Crystal & Space group & Case & Theory & Remark & Result & expt. \\
\hline
BaCu2Bi4 & Cmmm & -1.6% biaxial strain in the (010) plane & r2SCAN+D3(BJ) & - & calculated band-gap energy 0.00 eV & - \\
C9H7NaO7 & P-1 & - & r2SCAN+rVV10 & - & energy spacing of the two uppermost valence bands 0.10 eV & - \\
monoclinic Sc4Sb2TeSe & #10 & Mössbauer signal from 121Sb nuclei & r2SCAN & - & mean IS (vs. InSb) 1.53 mm/s & - \\
tetragonal KBaAg2Te4 & #107 & - & r2SCAN+rVV10 & - & nearest-neighbour Ag–Te distance 2.83 Å; closest Te–Te contact distance 3.20 Å; nearest-neighbour Ba–Te distance 3.45 Å; nearest-neighbour K–Te distance 3.50 Å & - \\
trigonal Ba2H3I & #164 & - & r2SCAN & - & energy above the hull (EAH) 0.0 meV/atom; atomisation energy per atom 3.11 eV/atom; theoretical density 4.71 g/cm3; ΔHf (incl. SOC) -1.053 eV/atom & - \\
orthorhombic Fe2RhIr3 & #63 & - & r2SCAN & - & net magnetic moment μ 0.00 μB per atom & - \\
K3Li2IO6 & C2/m & - & r2SCAN shifted to the HSE06 gap & - & photon energy at which the direct absorption coefficient reaches 1 μm⁻¹ 4.79 eV; calculated E_onset − Eg 0.87 eV; photon energy at which the direct absorption coefficient reaches 10 μm⁻¹ 5.63 eV; linear absorption coefficient (direct transitions, 589 nm) 0.00 per μm; maximum theoretical PV efficiency for a 0.5-micrometer-thick absorber (direct absorption only) 0.0 % & - \\
tetragonal Sc3In2Al & #123 & - & r2SCAN & - & DOS at the Fermi level 0.53 per eV per atom & - \\
amorphous Sb7Te79S14 & - & - & r2SCAN+rVV10 & a learned potential made the glass & isochoric specific heat capacity from harmonic phonons at 500 K 0.217 J g⁻¹ K⁻¹; isochoric specific heat capacity from harmonic phonons at 600 K 0.217 J g⁻¹ K⁻¹ & - \\
NiAs-type CrSe & - & - & r2SCAN & without LO-TO splitting & maximum zone-center phonon frequency (no LO-TO splitting) 245 cm^-1 & - \\
hexagonal MgAg3 & #194 & - & PBEsol & - & atomic volume 17.0 Å³ per atom & MgAg3 (Pm-3m): volume 17.34 Å³/atom (diffraction) \\
cotunnite-type BaF2 & - & - & r2SCAN & - & formation enthalpy -4.16 eV/atom & BaF2 (Fm-3m): formation enthalpy -1207.1 kJ/mol (298 K) \\